Simulation summary

According to r²SCAN+U, trigonal Ag$_2$FeO$_4$Sc (P$\bar{3}$m1) has a mean on site force constant (Ag) of 130 N/m, a mean on site force constant (Fe) of 193 N/m, a mean on site force constant (Sc) of 270 N/m and a mean on site force constant (O) of 189 N/m. According to LDA, the (11$\bar{2}$0) trigonal CdMgSe$_3$Zn surface (P3m1) (film thickness 4.2 Å) has a surface electron affinity of 3.88 eV. At the r²SCAN+rVV10 shifted to the HSE06 gap level, FrMgI3 (P63/mmc, No. 194) shows a refractive index at long wavelengths of 1.95, an electronic permittivity of 3.80, a refractive index at 589 nm of 2.00, a birefringence at long wavelengths of 0.001, a birefringence at 589 nm of 0.002 and a Abbe number of 26. At the r²SCAN level, V2Ru3As2 (R3m) shows a log moment slope with log volume of 0.75 and a hydrostatic bulk modulus of 205 GPa. At the r²SCAN level, tetragonal NbO$_6$Sr$_2$Zr (P4/mmm) shows a field gradient Vzz (Sr) of 0.00 ×10²¹ V/m², a field gradient Vzz (Zr) of 5.44 ×10²¹ V/m², a field gradient's asymmetry (Zr) of 0.00, a quadrupole coupling size (Zr) of 23.1 MHz, a highest NQR line (Zr) of 6.94 MHz and a field gradient Vzz (Nb) of -4.21 ×10²¹ V/m². According to r²SCAN+rVV10, Ac2NSBr (C2/m, No. 12) has a quadrupole coupling size (S) of 3.47 MHz, a highest NQR line (S) of 1.76 MHz, a field gradient Vzz (Br) of 7.18 ×10²¹ V/m², a field gradient's asymmetry (Br) of 0.79, a quadrupole coupling size (Br) of 53.6 MHz and a highest NQR line (Br) of 29.5 MHz. According to r²SCAN, beta-cadmium oxalate has an elastic constant (C44) of 23.4 GPa, an elastic constant (C55) of 42.9 GPa, an elastic constant (C66) of 52.5 GPa, an elastic constant (C15) of 31.6 GPa, an elastic constant (C25) of 3.8 GPa and an elastic constant (C35) of 55.2 GPa. According to TM, tetragonal Ge$_3$Mg$_4$Sr (P4/mmm) (remark: doubtful: the cell isn't fully relaxed) has a density of states within about 0.4 eV of the Fermi level of 0.197 states/eV per atom. At the r²SCAN level, orthorhombic AlCu$_5$Si$_2$ (Pbam) shows a mean Bader charge (Cu) of -0.17 e, a mean Bader charge (Al) of 1.82 e and a mean Bader charge (Si) of -0.48 e. According to r²SCAN, hexagonal CaCu$_6$Ga$_4$ (P$\bar{6}$m2) has a plasma frequency of 5.84 eV, a rms Fermi velocity of 7.51 ×10⁵ m/s, a resistivity times mean free path of 11.7 ×10⁻¹⁶ Ω m², a lowest plasma frequency of 5.27 eV, a highest plasma frequency of 6.85 eV and a resistivity times mean free path along best axis of 9.07 ×10⁻¹⁶ Ω m². At the PBEsol level, CdSnZn2Te4 (I-4) (-1.5% uniaxial strain along [001]) shows a lowest optical phonon at the zone centre (negative if imaginary) of 25.70 cm⁻¹. According to r²SCAN with HSE06 band edges, F on O's site in RbTmO2 (R-3m) (in the growth that favours it most) (remark: further charges may be stable) has a formation energy with Fermi level at valence band top (charge +1) of -2.41 eV and a formation energy with Fermi level at valence band top (charge 0) of 2.71 eV. At the r²SCAN+rVV10 level, monoclinic AuLa$_4$Se$_2$Te (P2/m) shows a net moment of 0.04 μB/atom. At the r²SCAN+rVV10 level, cubic Ge(110) covered by orthorhombic Ca$_3$GeO(121), coincidence cell 2 shows a work of separation of 1.71 J/m² and a shortest distance across of 2.34 Å. According to r²SCAN+rVV10, tetragonal Bi$_2$GaMg (P4/mmm) has a width of hyperbolic range of 0.00 eV and a mean interband ε2 from 800 to 2500 nm of 32. According to r²SCAN+rVV10, monoclinic ScNbO$_4$(110) covered by γ-Sr$_2$GeSe$_4$(010) has a work of separation of 0.673 J/m², a shortest distance across of 2.41 Å and an interface dipole of -0.120 eV. At the r²SCAN+rVV10 level, monoclinic CrP$_2$RbS$_3$Se$_4$ (C2) shows a hole mass (at 16° from the normal to the bc plane) of 1.8 m_e, a hole mass (at 16° from c) of 6.4 m_e and a hole mass (along b) of 14 m_e. At the r²SCAN with HSE06 band edges level, the $\mathrm{V_{O}}$ defect in trigonal In$_2$TeO$_6$ (indium tellurate) (P321) (6g (0.13, 0.59, 0.27)) (remark: further charges may be stable) shows a zero phonon line (hole capture at charge +1) of 2.00 eV, a relaxation energy (hole capture at charge +1) of 1.14 eV, a mean phonon energy (hole capture at charge +1) of 47 meV, a lower bound on the Huang Rhys factor (hole capture at charge +1) of 24.3, a classical barrier to nonradiative capture (hole capture at charge +1) of 0.16 eV and an emission peak if radiative (hole capture at charge +1) of 0.85 eV. At the r²SCAN level, monoclinic Ca$_2$Mg$_3$Pd$_2$ (C2/m) shows an elastic constant (C44) of 33.4 GPa, an elastic constant (C55) of 22.4 GPa, an elastic constant (C66) of 27.3 GPa, an elastic constant (C15) of 2.5 GPa, an elastic constant (C25) of 3.4 GPa and an elastic constant (C35) of 5.2 GPa. According to r²SCAN, tetragonal CsLaNb$_2$O$_7$ (P4/mmm) (remark: without LO-TO splitting) has a top optical phonon of 931 cm-1. As measured, CsLaNb2O7 (P4/mmm) has a highest zone-centre phonon of 930 cm⁻¹ (powder, Raman). At the PET-OMat-S+D3(BJ) (machine-learned potential) level, monoclinic GaIn$_2$N$_4$Sc (Pm) shows an energy of formation of -0.59 eV/atom. At the PBEsol level, triclinic O$_{12}$Pb$_3$Sr$_4$Zr (P$\bar{1}$) (-1.6% (010) biaxial strain) shows a volume of 14.1 Å³/atom. According to r²SCAN, tetragonal AlCaFGe (P4/nmm) has an energy of formation of -1.85 eV/atom. At the r²SCAN level, La3Pt8Au (R3m) shows a states at Fermi level with spin-orbit coupling of 0.56 per eV per atom. At the r²SCAN and r²SCAN+rVV10 level, Ba5Ga4Se10 (Fmm2) shows an electronic permittivity of 6.19, an ionic permittivity of 9.23, a refractive index of 2.49, a birefringence of 0.079, a reflectance below the gap of 0.182 and an electronic polarisability of 81.4 Å³ per formula unit. According to PBEsol, orthorhombic Cd$_3$MgSeTe$_3$ (Pmm2) (ε_[010] = +2%, uniaxial) has a lowest optical phonon at the zone centre (negative if imaginary) of 32.25 cm⁻¹. At the mBEEF level, Cr3Si-type PtTi$_3$ shows a density of states within about 0.2 eV of the Fermi level of 1.183 states/eV per atom. At the r²SCAN+rVV10 level, the 1L-phosphorene/As(01$\bar{1}$2) interface shows a unrelaxed work of separation of 0.390 J/m², a spacing of 3.338 Å, a work function of the contact of 4.586 eV and a change of vacuum level on adding the sheet of -0.015 eV. At the r²SCAN+rVV10 level, amorphous Si71Ge15Al14 oxide (remark: a learned potential made the glass; this method failed its lab check; its conductivities tend to be low) shows a Allen-Feldman thermal conductivity (100 K) of 0.439 W/(m K), a Allen-Feldman thermal conductivity (150 K) of 0.587 W/(m K), a Allen-Feldman thermal conductivity (200 K) of 0.687 W/(m K), a Allen-Feldman thermal conductivity (250 K) of 0.759 W/(m K), a Allen-Feldman thermal conductivity (400 K) of 0.887 W/(m K) and a Allen-Feldman thermal conductivity (500 K) of 0.934 W/(m K). According to LDA, a neutral Zn-on-Sn antisite in BaSrZn2Sn2 (P-3m1) (24-atom cell) has a density of states within about 0.4 eV of the Fermi level of 0.357 states/eV per atom. At the r²SCAN level, Cs3CmSb2O6 (P-3m1) shows an energy above hull of 0.0 meV/atom, a cohesive energy of 4.40 eV/atom, a density of 5.94 g/cm³, a net moment of 0.00 μB per formula unit and a formation energy with spin-orbit coupling of -2.057 eV/atom. At the r²SCAN level, CeMnIrSi2 (I-4m2) shows a states at Fermi level with spin-orbit coupling of 0.71 per eV per atom.